TlFeI$_3$ in Pnma was studied in r2SCAN+U+rVV10, where its elastic constant C$_{11}$ equals 29.5 GPa, its elastic constant C$_{12}$ equals 18.3 GPa, its elastic constant C$_{13}$ equals 18.4 GPa, its elastic constant C$_{22}$ equals 42.7 GPa, its elastic constant C$_{23}$ equals 15.5 GPa and its elastic constant C$_{33}$ equals 39.0 GPa. NaCuIn$_2$Te$_4$ in I$\bar{4}$ (temperature: 300) was studied in Boltzmann equation in r2SCAN, where its average lattice thermal conductivity at 300 K from the Boltzmann transport equation with r2SCAN equals 1.63 W/m·K, its lowest directional κ$_L$ at 300 K (r2SCAN, phonon BTE) equals 1.52 W/m·K, its highest-to-lowest directional ratio of lattice thermal conductivity κ$_l$ at 300 K obtained by solving the BTE with r2SCAN force constants equals 1.11, its average relative linewidth ⟨Γ/ω⟩ at 300 K from the r2SCAN phonon Boltzmann equation equals 2.54 % and its ratio of coherence conductivity κ$_c$ to total lattice thermal conductivity κ$_L$ at 300 K (BTE with the r2SCAN functional) equals 4.00 %. Within r²SCAN, Co$_5$ZnAl$_4$ in P4/mmm is found to have a largest spin magnetic moment in an atom-centered sphere of 0.87 μ_B. LaRu$_2$As$_2$ in I4/mmm was studied in GGA-PBEsol, where its average volume per atom equals 18 Å³ per atom. Within r²SCAN, Y$_2$TaB$_6$ in P6/mmm is found to have an electric field gradient (EFG) V$_{zz}$ at boron nuclei of -0.72 ×10²¹ V/m², an asymmetry parameter η of the B EFG tensor of 0.06, an unsigned quadrupole coupling constant (QCC) of B of 0.703 MHz and a highest zero-field quadrupole resonance frequency of the B nuclei of 0.352 MHz. Within HSE, a (10$\bar{1}$)-oriented strontium peroxide surface in C2/c (outermost layer O, subsurface Sr, from the bulk band edges) is found to have an E$_{vac}$ − E$_{VBM}$ of 5.7 eV. Within SevenNet-0 (machine-learned potential), ScPdNi$_4$ in F$\bar{4}$3m (+3% axial strain in the [110] direction) is found to have a strain energy per atom of 4.664 meV/atom and a σ (uniaxial, tension positive) of 3.823 GPa. Within r²SCAN, Cu2Ni3Sn2 in C2/m (at 6 GPa) is found to have a DOS near E$_F$ (about ±0.2 eV) of 0.527 states/eV per atom. A Li dopant on a Cd site (Li$_\text{Cd}$) in Cd$_3$Se$_2$S in Cc (4a (0, 0.08, 0)) was studied in DD-RSH-CAM (remark: further charges may be stable), where its E(-1/+1) - E$_{VBM}$ equals 0.39 eV and its E$_{CBM}$ - E(-1/+1) equals 1.81 eV. When unstrained MoP (P-6m2) is measured, the volume is 14.35 Å³/atom (diffraction). Within GGA-PBEsol, hexagonal molybdenum phosphide (+1% isotropic strain within the (0001) plane) is found to have an average volume per atom of 14 Å³ per atom. A S vacancy (V$_\text{S}$) in La$_2$Ta$_3$O$_8$S$_2$ in Pnnm (4g site at (0.02, 0.13, 0), under growth conditions most favorable to the defect) was studied in r2SCAN with HSE06 band edges (remark: further charges may be stable), where its defect formation energy E^f for a mid-gap Fermi level equals 1.75 eV. Zn$_2$MoO$_4$ in C2/c was studied in TASK (remark: doubtful: the cell may not be fully relaxed), where its electron effective mass m* equals 0.64 m0. Sc$_2$CoIr in P4/mmm was studied in r²SCAN, where its magnitude of m$_s$(Sc) with SOC equals 0.22 μ_B, its magnitude of m$_s$(Co) with SOC equals 1.24 μ_B and its total spin magnetic moment with spin-orbit coupling equals 0.26 μB per formula unit. Au$_2$InBi in P4/mmm (-2.25% strain along [100], no Poisson relaxation) was studied in vdW-DF-C09, where its DOS near E$_F$ (about ±0.2 eV) equals 0.420 states/eV per atom and its Fermi velocity averaged over the Fermi surface equals 10.18 10⁵ m/s. Within r²SCAN, InMnVCl$_6$ in P312 is found to have a min. optical phonon freq. at Γ (imag. as negative) of -188.3 cm⁻¹. Sc$_2$TiZnN in P4/mmm (-3% axial strain in the [001] direction) was studied in vdW-DF-C09, where its DOS near E$_F$ (about ±0.2 eV) equals 0.602 states/eV per atom. Within HSE, NaAg$_2$PuBr$_6$ in R$\bar{3}$ is found to have a computed VBM–CBM gap of 3.3 eV. Within HSE, the (11-1) surface of FeP3O11 in C2/c (ending in O over half a plane of O, O, P, half a plane of O, O, O and P, from the bulk band edges) is found to have an E$_{vac}$ − E$_{VBM}$ of 10.8 eV. Within r²SCAN, IrSi$_2$ in Fm$\bar{3}$m is found to have a calculated density of 9.02 g/cm³, an E$_{hull}$ (compound itself excluded from the hull) of 58 meV/atom, a cohesion energy of 6.01 eV/atom and an electronic DOS g(E$_F$) of 0.31 per eV per atom. Within r²SCAN, C$_8$H$_{22}$Al$_2$F$_2$N$_2$O$_8$P$_2$ in P$\bar{1}$ is found to have a r2SCAN gap without SOC of 6.52 eV. a-Zn–In–Si–O (22.5 at.% Zn, 14.3 at.% In, 6.5 at.% Si and 56.8 at.% O) was studied in r²SCAN (remark: a learned potential made the glass), where its static relative permittivity ε$_r$ equals 13.036. Within r²SCAN, TeSe in P1 is found to have a hole polaron coupling constant α of 0.27 and a Fröhlich α for electrons of 0.15. Within HSE, Cu$_3$AlGa$_2$Te$_6$ in P31m is found to have a DOS near E$_F$ (about ±0.4 eV) of 0.084 states/eV per atom. Positive charge carriers (holes) in Ag$_2$MgSnTe$_4$ in I$\bar{4}$2m was studied in r2SCAN + spin-orbit coupling (remark: The undoped crystal's own electrons and holes change the coefficient by 10 μV/K or more up to 10¹⁹ per cm³ at 600 K and up to 10¹⁹ at 900 K, and the second set's often at heavier doping and lower temperature too. Those values, of which some even have their sign reversed, hang on the gap, and on giving electrons and holes the same relaxation time. r2SCAN usually makes a gap too narrow. HSE06 gives these bands a gap of 0.64 eV), where its Seebeck coefficient (1e+18 cm⁻³ doping, 600 K) equals 8 μV K⁻¹, its Seebeck coefficient (1e+19 cm⁻³ doping, 600 K) equals 332 μV K⁻¹, its Seebeck coefficient (1e+20 cm⁻³ doping, 600 K) equals 190 μV K⁻¹ and its Seebeck coefficient (1e+21 cm⁻³ doping, 600 K) equals 82 μV K⁻¹. SrNi$_2$Ge$_2$ in I4/mmm was studied in r²SCAN, where its compression modulus equals 71 GPa. YPaSe4 in C2/m was studied in r2SCAN+rVV10, where its one-dimensional r.m.s. amplitude of vibration of yttrium atoms at 0 K equals 0.044 angstrom, its one-dimensional r.m.s. amplitude of vibration of protactinium atoms at 0 K equals 0.032 angstrom and its one-dimensional r.m.s. amplitude of vibration of selenium atoms at 0 K equals 0.044 angstrom. RaFeIO$_6$ in P312 was studied in r²SCAN, where its largest spin magnetic moment in an atom-centered sphere equals 3.92 μ_B. ScMgAg$_4$ in C2/m was studied in r²SCAN, where its unscreened Drude ħω_p equals 5.34 eV, its smallest principal value of unscreened ħω_p equals 5.10 eV, its first (lowest) plasmon energy equals 9.46 eV, its −Re(ε)/Im(ε) at a wavelength of 633 nm equals 0.33, its solar absorptivity of the opaque material equals 39 % and its visible light transmittance of a 10 nm film equals 35 %. Within PET-OMat-S (machine-learned potential), SrCaNI in P$\bar{6}$m2 (P3m1-ordered, unlike-pair fraction 0%) is found to have an average volume per atom of 25 Å³ per atom. Within r2SCAN+rVV10 with HSE06 band edges, Ti$_2$Se(010) (Pnnm) on top of Ag$_2$SiS$_3$(10$\bar{1}$) (P2$_1$/c) (remark: this method failed a lab check: a barrier's change between two metals on one substrate) is found to have an n-type Schottky barrier of 0.70 eV and a p-type Schottky barrier of 1.81 eV. AlIn$_2$Sb$_3$ in Imm2 (-1% axial strain in the [100] direction) was studied in GGA-PBEsol, where its DOS near E$_F$ (about ±0.4 eV) equals 0.351 states/eV per atom, its strain energy per atom equals 1.287 meV/atom and its σ (uniaxial, tension positive) equals -1.536 GPa. Within r²SCAN, La$_2$Co$_4$GeSi$_3$ in P4mm is found to have an electronic density of states at the Fermi level N(E$_F$) of 0.59 per eV per atom.